Within DFT (PBEsol), a neutral Hf-on-Zr antisite defect in a sheet of HfZrSnSe₆ (36 atoms/cell) is found to have an electron affinity of 5.66 eV.

Within r²SCAN+rVV10, NiH in Fm-3m is found to have a magnetic moment of 0.00 Bohr magnetons per atom.

TaMnB in Pnma, no. 62 was studied in DFT (r2SCAN), where its crystallographic density Dx equals 12.07 g/cm3, its energy above the convex hull of competing phases equals 53 meV/atom, its cohesive energy (E_coh) equals 6.33 eV per atom and its density of states at the Fermi level equals 0.54 per eV per atom.

bismuth oxysulfide in Pnnm, no. 58 was studied in an optimally tuned hybrid with spin-orbit coupling, where its calculated band gap Eg equals 1.26 eV.

CaZnB2 in R3m was studied in DFT (PBEsol), where its electron-phonon-coupling-weighted log-average phonon energy equals 25.2 meV, its clean-limit London penetration depth equals 90 nm, its clean-limit coherence length equals 142 nm, its Fermi-surface variation of the superconducting energy gap Δ equals 431 % and its electron–phonon coupling constant times mean square phonon energy equals 988 meV².

Within r²SCAN+rVV10, TlGdSe₂ in R-3m, no. 166 is found to have a calculated band gap Eg of 1.46 eV.

Within WC, rock salt scandium nitride (+2.25% equibiaxial strain in (001), other strain components zero) is found to have a lowest optical phonon frequency at Γ (imaginary shown as negative) of 224.7 1/cm.

Li₃HoO₃ in R-3c, no. 167 was studied in DFT (r2SCAN), where its formation enthalpy equals -2.47 eV per atom.

The neutral N vacancy in Sr₃Be₄N₄Te in I4/mcm, no. 140 (N-rich) was studied in DFT (r2SCAN), where its defect formation energy equals 5.00 eV.

Within rev-vdW-DF2, BN in Fmm2 (-1% biaxial strain in the (010) plane) is found to have a calculated direct band gap of 4.556 eV. When BN (hexagonal layered, P63/mmc) is measured, the smallest direct gap is 6.36 eV (film, 300 K, photocurrent excitation spectroscopy).

KAlTe₂ in I-42d, no. 122 was studied in HSEsol, where its calculated minimum direct energy gap equals 2.99 eV and its crystallographic density Dx equals 3.78 g/cm3.

Within DFT (r2SCAN), KLiNiO₂ in P4/nmm, no. 129 is found to have a maximum on-site magnetic moment of 1.33 μ_B, a magnetic polarization J of 0.00 T and a magnetic energy difference ΔE = E_other − EFM (lowest-energy other order) of -7 meV per magnetic atom.

HfAsPS2 in P3m1 was studied in r²SCAN+rVV10, where its magnetic moment equals 0.00 Bohr magnetons per atom.

CFI-type SiO2 at 250 K and 1 bar was studied in PBE-D3(BJ), where its energy relative to the quartz analog equals 9.08 kJ/mol per T.

indium oxychloride in Pmmn, no. 59 was studied in vdW-DF3-opt2, where its magnetic moment equals 0.00 Bohr magnetons per atom.

Rb₂MgSnCl₆ in P2₁, no. 4 was studied in hybrid DFT (HSE06), where its calculated band gap Eg equals 3.12 eV.

Within a learned potential, quasi-harmonic to first order, on a structure that the potential relaxed and DFT didn't, KMo₃Te₃ in P6₃/m, no. 176 is found to have a direction-averaged linear CTE at room temperature (MLIP) of 18.4 ppm/°C, a Grüneisen γ (300 K, ML potential) of 1.04, a MLIP-predicted isochoric thermal pressure coefficient at room temperature of 1.58 MPa/K, a MLIP-predicted coefficient of thermal expansion αa at room temperature of 23.9 ppm/°C, a b-axis CTE at room temperature (ML potential) of 23.9 ppm/°C and an axial thermal expansivity (1/c)(dc/dT) at room temperature from an ML potential of 7.3 ppm/°C.

LaNi₃CuAl in P2/m, no. 10 was studied in DFT (r2SCAN), where its crystallographic density Dx equals 7.46 g/cm3, its energy above the convex hull of competing phases equals 21 meV/atom, its cohesive energy (E_coh) equals 4.60 eV per atom and its density of states at the Fermi level equals 0.70 per eV per atom.

Within DFT (PBEsol), RhPtAl2 in P4/mmm is found to have a ρ × λ parallel to the c axis of 24.80 10⁻¹⁶ Ω m².

Mn₅P₂Se₂ in P-4m2, no. 115 was studied in DFT (r2SCAN) (remark: the magnetic order is undecided), where its magnetic moment equals 0.00 Bohr magnetons per atom.

Within hybrid DFT (HSE06), Pb3(AsO4)2 in R-3m is found to have a calculated minimum direct energy gap of 4.40 eV.

Within DFT (PBEsol), rock salt sodium fluoride ((001) plane strained biaxially by -0.5%) is found to have a lowest optical phonon frequency at Γ (imaginary shown as negative) of 237.0 1/cm.

LiSnP in R3m, no. 160 was studied in DFT (r2SCAN), where its electronic dielectric constant equals 9.33, its frequency of the lowest-lying optical mode equals 22 1/cm, its ω_max(Γ) with LO–TO splitting equals 368 1/cm and its frequency ω for in-phase motion of lithium and its periodic copies equals 242 1/cm.

Within PW91, C15 HfZn₂ in Fd-3m, no. 227 is found to have a mean atomic volume of 16.5 Å^3/atom. Measurements on it find a volume of 16.34 Å³/atom (diffraction).

InGeBO₅ in C2/c, no. 15 was studied in DFT (r2SCAN), where its crystallographic density Dx equals 6.13 g/cm3, its energy above the convex hull of competing phases equals 91 meV/atom and its cohesive energy (E_coh) equals 5.35 eV per atom.

Within DFT (r2SCAN), RuVAsO₆ in P4₂nm, no. 102 is found to have a magnetic moment of 0.00 Bohr magnetons per atom.

Y₅Si₃ in P6₃/mcm, no. 193 was studied in DFT (PBE), where its mean atomic volume equals 24.7 Å^3/atom.

Within DFT (PBE), layered perovskite Sr₂MoO₄ in I4/mmm, no. 139 is found to have a mean atomic volume of 14.5 Å^3/atom.

Within r²SCAN+rVV10, CsBrCl₄ in P-1, no. 2 is found to have a mean atomic volume of 31.0 Å^3/atom.

NaTa₂W₃H₅ in P4/mmm, no. 123 was studied in DFT (r2SCAN), where its crystallographic density Dx equals 13.35 g/cm3, its cohesive energy (E_coh) equals 4.83 eV per atom and its density of states at the Fermi level equals 0.30 per eV per atom.

Within DFT (r2SCAN), Lu₅Pt₃B in P6₃/mcm, no. 193 is found to have a magnetic moment of 0.00 Bohr magnetons per atom.

Within hybrid DFT (HSE06), Lu₁₀O₁₁(SeO₃)₄ in P1, no. 1 is found to have a calculated band gap Eg of 5.20 eV.